According to r²SCAN, LaCo4Zn8 in I4/mmm has a distance to the convex hull of 65 meV atom⁻¹, an E_coh of 2.81 eV/atom, a DOS at the Fermi level of 0.48 per eV per atom, a bare Sommerfeld coefficient of 14.8 mJ/(mol K²) and a D_calc of 7.90 g/cm3.
At the r2SCAN, harmonic, at constant volume level, wurtzite AlN in P63mc, No. 186 shows a harmonic heat capacity C_V at 298 K (r2SCAN) of 29.6 J/(mol K). In the lab, it shows a heat capacity of 30.1 J/(mol K) (wurtzite, 298 K).
According to r²SCAN, As2 Ba1 Pd2 in I4/mmm, No. 139 has a C_V at 50 K of 54.5 J/(mol K), a C_V at 100 K of 96.5 J/(mol K), a C_V at 200 K of 116.5 J/(mol K), a C_V at 298 K of 121.0 J/(mol K), a C_V at 600 K of 123.5 J/(mol K) and a C_V at 1000 K of 124.5 J/(mol K). In experiments on As2 Ba1 Pd2 (P4/mmm), the heat capacity is 124 J/(mol K) (300 K, relaxation calorimetry).
At the r²SCAN level, Ag1 Ca1 Pt1 Sr1 in Amm2, No. 38 shows a distance to the convex hull of 47 meV atom⁻¹, an E_coh of 3.72 eV/atom, a DOS at the Fermi level of 0.38 per eV per atom, a bare Sommerfeld coefficient of 3.60 mJ/(mol K²), a D_calc of 6.75 g/cm3 and a formation enthalpy with spin-orbit coupling of -0.580 eV/atom.
According to PBEsol+DMFT, HfTiCoIn in P4mm has a Sommerfeld coefficient of 14.452 mJ/(mol K²).
At the PBEsol+DMFT level, FeGa in P6/mmm shows a Sommerfeld coefficient of 39.18 mJ/(mol K²).
At the PBEsol+DMFT level, a (100)-oriented surface of Ca1 Co2 N1 Si2 in I4/mmm, No. 139 (3.7-Å-thick slab) shows a Sommerfeld coefficient of 26.352 mJ/(mol K²).
According to PBEsol+DMFT, Ti2VAu in P4/mmm has a Sommerfeld coefficient of 12.888 mJ/(mol K²).